First-principles data

Formula & Space group & Functional & Mean atomic volume [Å³ per atom] & expt. \\
\hline
Na$_2$CoRh$_4$B$_4$ & Fmmm & DFT (r2SCAN) & 12.8 & - \\
Cs$_2$Zn$_3$F$_8$ & C2/m & hybrid DFT (HSE06) & 18.0 & - \\
YbP & Fm$\bar{3}$m & PBE+D3 & 21.1 & volume 21.39 Å³/atom (diffraction) \\
HfVSe$_3$Te & P3m1 & r2SCAN+D3(BJ) & 23.9 & - \\
TiVMo$_2$O$_6$ & R3 & r2SCAN+U & 11.3 & - \\
SrTiF$_6$ & R$\bar{3}$m & DFT (PBEsol) & 12.9 & - \\
HgZn$_2$S$_3$ & Cc & r2SCAN+rVV10 & 21.2 & - \\
CdBi$_2$ & Pnnm & r2SCAN+rVV10 & 30.5 & - \\